DFT results

| Crystal | Space group | measured | Functional | K_0 [GPa] |
|---|---|---|---|---|
| Ga₂In₅As₇ | R3m | - | PET-OMat-S (machine-learned potential) | 51 |
| SnRu₈Hf₄Ge₃ | Pm3̄m | - | PET-OMat-S (machine-learned potential) | 205 |
| La4IrGe2 | C2/m | - | r²SCAN | 60 |
| Sc₃Sb₂Te | P6₃/mmc | - | r²SCAN+rVV10 | 72 |
| alpha-SnTe | - | SnTe (Fm-3m): bulk modulus 37.8 GPa (isotropic average of measured elastic constants) | r²SCAN+rVV10 | 37 |
| FeMg₃₀CaO₃₂ | P4/mmm | - | r²SCAN+U | 164 |
| HgAg₂GeTeS₃ | Cm | - | r²SCAN+rVV10 | 49 |
| Sn₂Ti₃HfC₂ | P3m1 | - | r²SCAN | 144 |
| RhV2S4 | C2/m | - | r²SCAN | 95 |
| Al₂AgLa | R3̄m | - | r²SCAN | 78 |
| AuAg₂Na₃F₆ | C2/m | - | r²SCAN | 45 |
| Mo2SiGe | P2/m | - | GGA-PBEsol | 197 |
| N₆S₅ | C2/c | - | r²SCAN | 8 |
| Ni₅Si | Cmmm | - | MACE-MPA-0 (machine-learned potential) | 204 |
| In₆ScCa | P4/mmm | - | r²SCAN | 52 |
| GaIr₂CaP | P4/nmm | - | r²SCAN | 165 |
| V2CrCo | P4/mmm | - | r²SCAN | 173 |
| LaAu6Al4 | P-6m2 | - | r²SCAN | 121 |
| MoPt2Al4 | R-3m | - | MACE-MPA-0 (machine-learned potential) | 179 |
| Ag₃Mg₂ | Fdd2 | - | r²SCAN | 75 |
| Zn₂Pt₂MgSr | P3̄m1 | - | r²SCAN | 79 |
| In₂Cu₂Pd | R3̄m | - | PET-OMat-S (machine-learned potential) | 99 |
| LaMgAgSi2 | I-4m2 | - | r²SCAN | 81 |
| RbB₄CN₃ | Cmcm | - | r²SCAN | 91 |
| NbMgLiO₄ | P4₁22 | - | r²SCAN | 117 |
| elpasolite Cs2KScCl6 | Fm-3m | - | r²SCAN+rVV10 | 23 |
| BaNpO4 | Pbcm | - | r²SCAN+rVV10 | 105 |
| HfBeTe | P4/nmm | - | r²SCAN+rVV10 | 47 |
| AlFe₃Sc₂ | R3̄m | - | r²SCAN | 105 |
| CuScSi | P6̄2m | - | r²SCAN | 120 |
| Ga₂PtRhSr | P4/nmm | - | r²SCAN | 106 |
| Mn₂SiB₂ | Cmmm | - | r²SCAN | 176 |